DFT results

Formula, Space group, Method, Result, lab value
Rb2CrO4 (rubidium chromate), Pnma, HSE06, theoretical E_g^dir 4.60 eV, -
C6H4Cu2N2S2, Ama2, r2SCAN+rVV10, theoretical E_g^dir 1.53 eV, -
CuAuSe2S2, P21/m, HSE06, theoretical E_g^dir 1.45 eV; theoretical band gap with SOC 0.92 eV; theoretical SOC-corrected minimum direct gap 1.49 eV, -
Na5AgO4, C2/m, HSE06, theoretical E_g^dir 2.84 eV; theoretical band gap with SOC 2.78 eV, -
orthorhombic strontium bismuth niobate, -, HSEsol, theoretical E_g^dir 3.56 eV; theoretical band gap with SOC 3.58 eV; D_calc 7.36 g/cm^3; energy relative to the most stable decomposition products -18 meV/atom, "band gap 3.43 eV (orthorhombic), band gap 3.43 eV (powder, UV-visible absorption edge), density 7.293 g/cm³ (orthorhombic Aurivillius, ceramic, X-ray density, XRD Rietveld refinement)"
CuC5N2H5I, P-1, r2SCAN+rVV10, theoretical E_g^dir 0.74 eV; theoretical band gap with SOC 0.68 eV, -
InTe, P-6m2, GW (G0W0@r2SCAN), theoretical E_g^dir 1.26 eV; quasiparticle renormalization factor Z at the VBM 0.77; CBM quasiparticle weight Z 0.79; theoretical band gap with SOC 1.17 eV; theoretical SOC-corrected minimum direct gap 1.17 eV, "InTe (I4/mcm): band gap 0.22 eV (polycrystal, optical absorption); InTe (tetragonal TlSe-type, I4/mcm): band gap 0.4 eV (77 K, scanning tunnelling spectroscopy)"
KThCl5, C2/c, r2SCAN+rVV10, theoretical E_g^dir 4.88 eV; theoretical band gap with SOC 4.75 eV, -